{"compound": "Nb3SI4Br3", "space_group": "P3m1", "method": "r2SCAN+rVV10", "calculated least direct gap [eV]": 0.91, "calculated band gap with spin-orbit coupling [eV]": 0.83}
{"compound": "alpha-cadmium chromate", "measured": "density 4.42 g/cm³", "method": "HSE06+D3", "calculated least direct gap [eV]": 3.68, "density [g/cm³]": 4.51, "energy above competing phases [meV/atom]": -5}
{"compound": "KFeGaF6", "space_group": "C2/c", "method": "r2SCAN+U", "calculated least direct gap [eV]": 3.23}
{"compound": "Bi2Hg3S2Cl8", "space_group": "C2/m", "system": "using the r2SCAN-rVV10 relaxed structure", "measured": "band gap 3.26 eV (optical measurement)", "method": "DD-r2SCANH with spin-orbit coupling", "calculated least direct gap [eV]": 4.05}
{"compound": "BaZnB2O5", "space_group": "C2", "method": "HSE06", "calculated least direct gap [eV]": 5.93}
{"compound": "americium dibromide", "space_group": "Pnma", "method": "HSE06", "calculated least direct gap [eV]": 2.27, "calculated band gap with spin-orbit coupling [eV]": 1.78}
{"compound": "SrIrO4", "space_group": "Pbcm", "method": "HSE06", "calculated least direct gap [eV]": 1.20}
{"compound": "SrNi4O8", "space_group": "R-3m", "method": "r2SCANh", "calculated least direct gap [eV]": 1.20, "density [g/cm³]": 4.56, "energy above competing phases [meV/atom]": 37}